| crystal | space group | system | experiment | theory | remark | result |
|---|---|---|---|---|---|---|
| B2Co3Y | #191 | under 20 GPa | B2Co3Y (P6/mmm) at ambient pressure: volume 11.18 Å³/atom (diffraction) | PET-OMat-S (machine-learned potential) | - | volume per atom 10.0 Å^3/atom |
| Cd2Cl9Cs3Pb | #164 | - | - | r2SCAN+rVV10 shifted to the HSE06 gap | - | n_∞ 1.84; high-frequency relative permittivity 3.38; refractive index at 589 nm 1.89; static electronic birefringence 0.006; Δn(589 nm) 0.007; V_d 23 |
| GaNiPtRh | #119 | - | - | r2SCAN meta-GGA | - | theoretical density 13.2 g cm⁻³ |
| Pt4Rh | #166 | (10-11) surface plane, film thickness 7.1 Å | - | r2SCAN+rVV10+SOC | doubtful: it includes the strain energy of another functional's geometry | surface energy 2.48 J/m2 |
| I6Na3Pr | #5 | - | - | r2SCAN+rVV10 shifted to the HSE06 gap | 4f levels left out | direct absorption onset at α = 1 μm⁻¹ 4.28 eV; computed absorption onset relative to the band gap 0.23 eV; direct absorption onset at α = 10 μm⁻¹ 4.41 eV; direct absorption coefficient at 589 nm 0.00 per μm; photovoltaic efficiency limit of a 0.5 μm film from direct optical transitions 0.0 % |
| GdNiO3 | #167 | - | - | PBEsol+U | - | average DOS within approximately ±0.4 eV of the Fermi level 0.337 states/eV per atom; spin polarisation near the Fermi level -8.83 %; largest local spin magnetic moment μ_spin 6.855 Bohr magnetons |
| Au2Ca2InMg3 | #8 | - | - | r2SCAN meta-GGA | - | imaginary part of the dielectric constant due to interband transitions at 0.5 eV 84; imaginary part of the dielectric constant due to interband transitions at 0.75 eV 49; imaginary part of the dielectric constant due to interband transitions at 1 eV 37; imaginary part of the dielectric constant due to interband transitions at 1.25 eV 23; imaginary part of the dielectric constant due to interband transitions at 1.5 eV 16; imaginary part of the dielectric constant due to interband transitions at 2 eV 17 |
| Al3CuMg3Si2 | #189 | - | - | r2SCAN meta-GGA | - | magnitude of the Cu quadrupole coupling constant 5.44 MHz; highest Cu NQR frequency 2.72 MHz; main component V_zz of the EFG tensor at Al 0.44 ×10²¹ V/m²; asymmetry parameter η of the Al EFG tensor 0.53; magnitude of the Al quadrupole coupling constant 1.55 MHz; highest Al NQR frequency 0.444 MHz |
| AlCuGeSe4 | #82 | - | AlCuGeSe4 (tetragonal): density 4.75 g/cm³ (experimental density) | r2SCAN meta-GGA | - | modulus of elasticity in shear 28.1 GPa; modulus of elasticity in tension 69.8 GPa; negative ratio of transverse to axial strain 0.24; theoretical density 4.85 g cm⁻³; hydrostatic bulk modulus 45.2 GPa; Ranganathan–Ostoja-Starzewski anisotropy index 0.73 |
| icosahedral boron arsenide (AsB6) | - | Si_As | - | r2SCAN with HSE06 band edges | - | acceptor ionization energy (0/-1) 0.38 eV; (0/-1) charge transition level below the CBM 3.03 eV |
| Au4IrSc5 | #123 | - | - | r2SCAN meta-GGA | - | mean Bader effective charge Q_B of Sc 1.66 e; mean Bader effective charge Q_B of Ir -1.86 e; mean Bader effective charge Q_B of Au -1.61 e |
| Li3Sb | Fm-3m | - | - | r2SCAN+rVV10 | - | B_0 34 GPa |
| Eu2GeMg2Si | #26 | - | - | r2SCAN meta-GGA | - | magnetic moment 2.33 μ_B/atom |
| Sr2ScTaO6 | P21/c | - | - | r2SCAN meta-GGA | - | averaged Sr self-IFC 104 N/m; averaged Sc self-IFC 266 N/m; averaged Ta self-IFC 496 N/m; averaged O self-IFC 187 N/m |
| Ag2CuIn3Mg3 | #189 | - | - | r2SCAN meta-GGA | - | B_0 67 GPa |
| Ti2Rh | I4/mmm | - | - | PET-MAD-S 1.6 (machine-learned potential) | - | softest optical mode frequency at q = 0 (negative if unstable) 184.7 1/cm |
| CsI3Yb | #62 | - | - | r2SCAN+rVV10 | - | mean Bader atomic volume of cesium 41.1 Å^3; mean Bader atomic volume of ytterbium 17.9 Å^3; mean Bader atomic volume of iodine 53.5 Å^3 |
| CuIn3Mg4 | #123 | - | - | r2SCAN meta-GGA | - | mean Bader atomic volume of magnesium 7.4 Å^3; mean Bader atomic volume of copper 28.9 Å^3; mean Bader atomic volume of indium 35.9 Å^3 |
| junction between Al0.875Ga0.125P0.75Sb0.25 and Ge on a (110) GaAs substrate | - | - | - | HSE06 with spin–orbit coupling | - | barrier height for holes going from Al0.875Ga0.125P0.75Sb0.25 to Ge -0.983 eV; computed energy gap of Al0.875Ga0.125P0.75Sb0.25 1.556 eV; computed energy gap of Ge 0.711 eV |
| Ca2Cl3I | #12 | - | - | r2SCAN+rVV10 | - | average electron effective mass 1.10 m0 |
| AlCu3 | #139 | - | - | r2SCAN+rVV10 | - | computed VBM–CBM gap 0.00 eV |
| MnNi3Se6 | #146 | - | - | r2SCAN meta-GGA | - | ρλ along the worst axis 53.1 ×10⁻¹⁶ Ω m² |
| BaO9PbSi3 | #188 | - | - | r2SCAN meta-GGA | - | E_form -2.67 eV/atom |
| CsFI2Pb | #123 | - | - | r2SCAN shifted to the HSE06 gap with spin–orbit coupling | - | n_o(589 nm) 2.81; refractive index at 589 nm for light polarized along c 1.90 |